C17H17BrO4 (space group P-1) was studied in r2SCAN+rVV10, where its Vzz(Br) equals 73.6 ×10²¹ V/m², its Br quadrupolar asymmetry parameter ηQ equals 0.13, its size of the Br NMR quadrupolar coupling CQ equals 549 MHz and its maximum bromine nuclear quadrupole resonance (NQR) frequency equals 276 MHz. Within G0W0@r2SCAN, B1 CHf is found to have an inelastic lifetime τ of 2 eV electrons in the G0W0 approximation of 16.7 fs, an inelastic mean free path (IMFP) of 2 eV electrons from G₀W₀ of 18.0 nm, an inelastic mean free path (IMFP) of 5 eV electrons from G₀W₀ of 4.1 nm, an inelastic lifetime τ of 2 eV holes in the G0W0 approximation of 14.4 fs and an inelastic mean free path (IMFP) of 2 eV holes from G₀W₀ of 8.1 nm. Fe6MnSi (space group Cmmm) was studied in DFT-r2SCAN, where its volume magnetization μ0M equals 1.24 T and its spin polarization P at the Fermi energy equals -40 %. Within DFT-r2SCAN, magnesium-zinc-silver metallic glass (70 at.% Mg, 27 at.% Zn and 3 at.% Ag) (remark: a learned potential made the glass) is found to have a dens. of 3.16 g/cc. O6TcTi2 (100) (space group P42/mnm) (on: cation) was studied in r2SCAN+U, where its energy change upon CO adsorption on a metal or metalloid ion equals -1.06 eV, its energy change upon H2O adsorption on a metal or metalloid ion equals -1.67 eV and its cation-site adsorption energy of CO relative to that of H2O equals 0.61 eV. Within MACE-MPA-0 (machine-learned potential), N4Nb3Ta (space group Cm) is found to have an arithmetic mean of the Voigt and Reuss shear moduli of 156.6 GPa, a polycrystalline Young's modulus (Hill) of 409.1 GPa, a ν_VRH of 0.306, an isotropic aggregate VP of 7.577 km s⁻¹, a polycrystalline transverse sound velocity of 4.008 km s⁻¹ and a Debye temperature from elastic wave velocities of 600.2 K. Within DFT-r2SCAN, KLaO4Ti (space group P4/nmm) is found to have a formation energy of -3.27 eV atom⁻¹. Within DFT-r2SCAN, GaInSn (space group I4mm) is found to have a size of the Ga NMR quadrupolar coupling CQ of 8.14 MHz, a maximum gallium nuclear quadrupole resonance (NQR) frequency of 4.07 MHz, a Vzz(Sn) of -3.76 ×10²¹ V/m² and a Sn quadrupolar asymmetry parameter ηQ of 0.00. Na2AsPS4 (space group P1) (+2% uniaxial strain along [001]) was studied in r2SCAN0, where its theoretical electronic band gap equals 3.18 eV. Within DFT-HSE06, N2NbTa3 (space group P3m1) (remark: doubtful: it includes the strain energy of another functional's geometry) is found to have a formation energy of -0.92 eV atom⁻¹. Ba4Zr3PbO12 (space group Im-3m) was studied in r2SCAN+rVV10, where its average volume per atom equals 14.9 Å³ per atom. Within PET-OMAD-S+D3(BJ) (machine-learned potential), Bi4S3Te3 (space group Pmn21) (+1.5% shear strain between [010] and [100]) (remark: doubtful: it relaxed to a cell whose proportions differ from the given one's by over 8%) is found to have a strain energy Es of 0.266 meV/atom and a shear stress component of 0.208 GPa. CsCl-type InLa (111) (space group Pm-3m) (outermost layer a half layer of In, subsurface La) was studied in DFT-r2SCAN, where its work function equals 3.43 eV. Within r2SCAN+rVV10 with HSE06 band edges, the Sb_i defect in Al2BiSb (space group I-42d) (in the growth that favours it most) (remark: further charges may be stable) is found to have an E_form at the VBM (q = -1) of 3.96 eV. BrF2Y (space group R-3m) was studied in r2SCAN+rVV10 shifted to the HSE06 gap, where its direct-transition absorption onset at α = 1 × 10⁴ cm⁻¹ equals 6.22 eV, its theoretical excess of the optical onset over the energy gap equals 0.04 eV, its direct-transition absorption onset at α = 10 × 10⁴ cm⁻¹ equals 6.40 eV, its direct contribution to the absorption coefficient at 589 nm equals 0.00 per μm and its ideal PCE at 0.5 μm absorber thickness (direct transitions only) equals 0.0 %. Within DFT-r2SCAN, BaO8SrW2 (space group I-4m2) is found to have an electron effective mass of 1.07 m_0. K2CuBr4 (space group P4/mmm) was studied in r2SCAN+rVV10, where its band-gap shift per unit pressure equals -50.9 meV/GPa, its theoretical ∂Eg/∂(ln V) equals 0.70 eV, its theoretical dE_g^dir/d ln V equals 0.49 eV, its volume dependence of the magnetic moment, ∂ln m/∂ln V equals 0.34 and its bulk modulus of elasticity equals 13.8 GPa. Within DFT-r2SCAN, the neutral V_Pt defect in Cu4MgPt (space group F-43m) (24-atom cell) is found to have a mean outward relaxation of the nearest neighbours around the defect of 0.016 Å and a maximum host-atom displacement Δr_max of 0.026 Å. CF2Sc2 (space group P-3m1) was studied in r2SCAN+rVV10, where its highest phonon frequency ω_max equals 704 cm^-1, its frequency of the highest longitudinal optical (LO) mode at the Γ point equals 704 cm^-1, its arithmetic mean of the phonon frequencies equals 331 cm^-1, its Debye temp. (from avg. phonon frequency) equals 634 K, its widest phononic band gap equals 0 cm^-1 and its vibrational zero-point energy equals 61.5 meV/atom. Within DFT-r2SCAN, CsO18P5Ta2 (space group P-1) is found to have an electron effective mass me* along the a direction of 0.72 m_0. Within DFT-HSE06, the (102) surface of Cu2InAlS4 (space group I-4) (ending in S over Cu2InAlS3, from the bulk band edges) is found to have a surface ionization potential of 6.17 eV. BiInNi (110) (space group F-43m) (4.5 Å film) was studied in DFT-PBEsol, where its work function equals 4.13 eV. Cs2AgScF6 (space group Fm-3m) was studied in DFT-r2SCAN, where its Vzz(Cs) equals 0.00 ×10²¹ V/m², its Vzz(Ag) equals 0.00 ×10²¹ V/m², its Vzz(Sc) equals 0.00 ×10²¹ V/m², its Vzz(F) equals 4.30 ×10²¹ V/m² and its F quadrupolar asymmetry parameter ηQ equals 0.00. The Li_Cd defect in Cd4SeTe3 (space group Pmm2) (site 1b at 0 0.5 0.04) was studied in r2SCAN+rVV10 with HSE06 band edges (remark: further charges may be stable), where its number of unpaired electrons (q = 0) equals 1 and its number of unpaired electrons (q = -1) equals 0.00. GeO6TeZn (space group P312) was studied in DFT-r2SCAN, where its ordinary refractive index equals 2.025 and its n (E ∥ c) equals 1.870. Within r2SCAN with spin–orbit coupling, PRhTe (space group Pca21) is found to have a valence-band spin splitting of 100 meV and a spin splitting ΔCB of 16 meV. Within DFT-r2SCAN, La6Pd2Ru (space group P21/c) is found to have a Vzz(Ru) of -1.79 ×10²¹ V/m², a Ru quadrupolar asymmetry parameter ηQ of 0.98, a size of the Ru NMR quadrupolar coupling CQ of 19.9 MHz, a maximum ruthenium nuclear quadrupole resonance (NQR) frequency of 5.29 MHz, a Vzz(Pd) of -8.15 ×10²¹ V/m² and a Pd quadrupolar asymmetry parameter ηQ of 0.51. Mg2Pt3Si (space group R-3m) was studied in DFT-HSE06, where its theoretical electronic band gap equals 0.00 eV. Within DFT-HSE06, the F_O defect in CaO4Sc2 (space group Fd-3m) (remark: further charges may be stable) is found to have a transition level ε(+/0) measured from the VBM of 5.52 eV and a transition level ε(+/0) measured down from the CBM of 0.05 eV. Within HSE06 with spin–orbit coupling, electron transport in BLa6N3O6 (space group Cmcm) is found to have a Seebeck coefficient (1e+18 cm⁻³ doping, 300 K) of -468 μV/K, a Seebeck coefficient (1e+19 cm⁻³ doping, 300 K) of -273 μV/K and a Seebeck coefficient (1e+20 cm⁻³ doping, 300 K) of -97 μV/K. Measurements on AgGaSe2 (I-42d) find a C11 of 80.1 GPa (inelastic neutron scattering), a C12 of 51.6 GPa (inelastic neutron scattering) and a C13 of 52.6 GPa (inelastic neutron scattering). chalcopyrite AgGaSe2 (space group I-42d) was studied in rVV10, where its isotropic shear modulus equals 14.7 GPa, its Young's modulus of a randomly oriented polycrystal equals 40.3 GPa, its ν (polycrystalline) equals 0.367, its C11 equals 66.2 GPa, its C12 equals 43.7 GPa and its C13 equals 44.0 GPa. BaV2F7 (space group P21/c) was studied in r2SCAN+U, where its Ba 5p orbital occupancy per atom equals 6.0, its occupied Ba 5p band centre relative to the VBM equals -13.12 eV, its V 3d orbital occupancy per atom equals 3.2, its occupied V 3d band centre relative to the VBM equals -2.23 eV, its F 2p orbital occupancy per atom equals 5.6 and its occupied F 2p band centre relative to the VBM equals -6.28 eV.